First-principles data

formula	symmetry	case	experiment	method	remark	result
orthorhombic In5ZnY6	Cmmm	-	-	DFT (r2SCAN)	-	energy above hull 28 meV/atom; cohesive energy 3.76 eV/atom; states at Fermi level 0.47 per eV per atom; unenhanced Sommerfeld coefficient 13.3 mJ/(mol K²); density 6.29 g/cm³
SrTa4O11	P6322	-	-	a learned potential, harmonic, on a structure that the potential relaxed and DFT didn't	-	ratio of the lowest phonon gap's upper edge to its lower (1 if there is no gap) by a learned potential 1.07; zero-point energy by a learned potential 70.0 meV per atom; vibrational entropy at 298 K by a learned potential 312 J/(mol K)
orthorhombic SnAg2GeTe4	Fmm2	-	-	r2SCAN+rVV10	-	energy above hull 73 meV/atom; cohesive energy 3.05 eV/atom; states at Fermi level 0.01 per eV per atom; unenhanced Sommerfeld coefficient 0.16 mJ/(mol K²); density 6.01 g/cm³; formation energy with spin-orbit coupling -0.057 eV/atom
orthorhombic PtCr3Zr8	C222	-	-	PBEsol+DMFT	-	electronic heat capacity coefficient γ 51.13 mJ/(mol K²)
orthorhombic Ga6CuPd5	Cmmm	-	-	DFT (r2SCAN)	-	energy above hull 96 meV/atom; cohesive energy 3.92 eV/atom; states at Fermi level 0.26 per eV per atom; unenhanced Sommerfeld coefficient 7.4 mJ/(mol K²); density 9.76 g/cm³
tetragonal Ni10DySi2	P4/nmm	-	-	DFT (r2SCAN)	-	energy above hull 13 meV/atom; states at Fermi level 0.73 per eV per atom; unenhanced Sommerfeld coefficient 22.5 mJ/(mol K²); density 8.82 g/cm³; net moment without 4f moments 0.00 μB per formula unit
iron-boron-phosphorus amorphous alloy (61 at.% Fe, 20 at.% B and 19 at.% P)	-	-	-	DFT (r2SCAN)	a learned potential made the glass	vibrational entropy at 300 K 2.83 k_B per atom; zero-point energy 52.6 meV/atom
trigonal MoZrSnS6	P3m1	-	-	PBEsol+DMFT	-	electronic heat capacity coefficient γ 9.270 mJ/(mol K²)
monoclinic ordered Hf0.5Zr1.5Se3	C2/m	-	-	DFT (r2SCAN)	-	energy above hull 27 meV/atom; cohesive energy 5.41 eV/atom; states at Fermi level 0.49 per eV per atom; unenhanced Sommerfeld coefficient 5.75 mJ/(mol K²); density 6.66 g/cm³; formation energy with spin-orbit coupling -1.543 eV/atom
tetragonal ZnAu5Sr	I-4m2	-	-	DFT (r2SCAN)	-	energy above hull 16 meV/atom; cohesive energy 3.36 eV/atom; states at Fermi level 0.32 per eV per atom; unenhanced Sommerfeld coefficient 5.32 mJ/(mol K²); density 13.74 g/cm³; formation energy with spin-orbit coupling -0.451 eV/atom
trigonal GaV3CN	P-3m1	-	-	DFT (r2SCAN)	-	energy above hull 54 meV/atom; cohesive energy 5.67 eV/atom; states at Fermi level 0.51 per eV per atom; unenhanced Sommerfeld coefficient 7.14 mJ/(mol K²); density 6.32 g/cm³
MgRhNi2C	P4/mmm	on the lattice of MgCoNi2C	-	PBEsol+DMFT	-	electronic heat capacity coefficient γ 4.375 mJ/(mol K²)
NbCr4C3	R-3m	-	-	a learned potential, harmonic, at constant volume, without any electrons' part, on a structure that the potential relaxed and DFT didn't	-	harmonic heat capacity at 298 K by a learned potential 147.2 J/(mol K)
BaAgSF	P4/nmm	-	-	DFT (r2SCAN)	-	isochoric heat capacity (50 K) 38.4 J/(mol K); isochoric heat capacity (100 K) 68.4 J/(mol K); isochoric heat capacity (200 K) 89.2 J/(mol K); isochoric heat capacity (298 K) 94.8 J/(mol K); isochoric heat capacity (600 K) 98.4 J/(mol K); isochoric heat capacity (1000 K) 99.2 J/(mol K)
monoclinic PtNiTe10	C2/m	(001)-plane biaxial strain: -1%	-	PBEsol+DMFT	-	electronic heat capacity coefficient γ 13.86 mJ/(mol K²)
TiGe2	P6222	-	-	PBEsol+DMFT	-	electronic heat capacity coefficient γ 3.645 mJ/(mol K²)
TiAgAl3	P3m1	at 5 GPa	-	PBEsol+DMFT	-	electronic heat capacity coefficient γ 8.290 mJ/(mol K²)
Ti2V2GeSi	P4mm	-	-	DFT (r2SCAN)	-	energy above hull 0.0 meV/atom; cohesive energy 5.22 eV/atom; states at Fermi level 0.55 per eV per atom; unenhanced Sommerfeld coefficient 7.80 mJ/(mol K²); density 5.63 g/cm³
rhombohedral WMn3O6	R3	-	-	r2SCAN+U	-	vibrational entropy (50 K) 14 J/(mol K); vibrational entropy (100 K) 54 J/(mol K); vibrational entropy (200 K) 141 J/(mol K); vibrational entropy (298 K) 213 J/(mol K); vibrational entropy (600 K) 365 J/(mol K); vibrational entropy (1000 K) 488 J/(mol K)
tetragonal In7Pd2Eu	I4/mmm	-	-	DFT (r2SCAN)	-	energy above hull 7 meV/atom; cohesive energy 3.22 eV/atom; states at Fermi level 0.35 per eV per atom; unenhanced Sommerfeld coefficient 8.3 mJ/(mol K²); density 8.30 g/cm³
monoclinic BiIn2Ni2Pd2Sb	Pm	-	-	PBEsol+DMFT	-	electronic heat capacity coefficient γ 11.896 mJ/(mol K²)
orthorhombic RhVAs(100) surface	Pnma	slab thickness = 6.0 Å	-	PBEsol+DMFT	-	electronic heat capacity coefficient γ 9.066 mJ/(mol K²)
Sr6Mn2RuO12	C2/m	-	-	r2SCAN+U	-	energy above hull 0.0 meV/atom; states at Fermi level 0.04 per eV per atom; unenhanced Sommerfeld coefficient 1.9 mJ/(mol K²); density 5.48 g/cm³
cubic trimanganese silicide (Mn3Si)	Pm-3n	double counting: fixed, bands: pbesol, kelvin: 600	Mn3Si (Fm-3m): band gap = 0 eV (metallic, no gap), Sommerfeld coefficient = 68.8 mJ/(mol K²) (roughly, at low temperatures, from the heat capacity, on a polycrystal)	PBEsol+DMFT at 600 K with a fixed double counting, paramagnetic	-	paramagnet's gap by DMFT 0.0 eV; mass enhancement by DMFT 1.90; electronic heat capacity coefficient γ by DMFT, per formula unit 34.9 mJ/(mol K²); paramagnet's largest lasting local moment along one axis by DMFT 0.77 μB; largest instantaneous local moment along one axis by DMFT 2.09 μB